Calculated properties

Within r²SCAN+D4, TiNF in P4/nmm is found to have a volume of 11.5 Å³/atom.

PdCu2H2 in P-3m1 was studied in DFT-r2SCAN, where its volume equals 8.8 Å³/atom.

Within DFT-r2SCAN, Cs2BiAlO4 in Pmn21 is found to have a volume of 20.8 Å³/atom.

As measured, ScPt (Pm-3m) has a volume of 17.45 Å³/atom (diffraction). B2 ScPt in Pm-3m was studied in rev-vdW-DF2, where its volume equals 17.7 Å³/atom.

Experiment gives La2O2Se (P-3m1) a volume of 20.44 Å³/atom (diffraction). La2O2Se in I4/mmm was studied in DFT-r2SCAN, where its volume equals 20.7 Å³/atom.

Experimentally, AlAs (F-43m) at ambient pressure has a volume of 22.67 Å³/atom (diffraction). Within DFT-PBEsol, zinc blende AlAs in F-43m (at 2 GPa) is found to have a volume of 22.2 Å³/atom.

Within PBE+D3(BJ), HfZrBr3Cl3 in P-62m (2 + 2 superlattice) (remark: doubtful) is found to have a volume of 28.3 Å³/atom.

Hf2CSb2 in P-3m1 was studied in r²SCAN+rVV10, where its volume equals 20.8 Å³/atom.

Within optB88-vdW, HfSn3O6 in P4/mmm (at 6 GPa) is found to have a volume of 13.6 Å³/atom.

Measurements on LiBF4 (P3121) find a volume of 12.67 Å³/atom (200 K, diffraction). Within DFT-HSE06, LiBF4 in I41/a is found to have a volume of 12.3 Å³/atom.

Experiment gives GaP (F-43m) a volume of 20.24 Å³/atom (diffraction). Within DFT-PBE, zinc-blende GaP in F-43m is found to have a volume of 21.0 Å³/atom.

In2GaN3 in P-3m1 was studied in RPBE+D3, where its volume equals 11.8 Å³/atom.

CdAlSbTe in Cc was studied in r²SCAN+rVV10, where its volume equals 31.7 Å³/atom.

ZrSeS in P3m1 was studied in r²SCAN+D4, where its volume equals 24.6 Å³/atom.

Experiment gives unstrained WC (P-6m2) a volume of 10.38 Å³/atom (300 K, diffraction). Within DFT-PBEsol, hexagonal WC (+2.25% biaxial strain in the (10-10) plane) is found to have a volume of 10.6 Å³/atom.

Cs2RbBeI5 in I4/mcm was studied in r²SCAN+rVV10, where its volume equals 43.4 Å³/atom.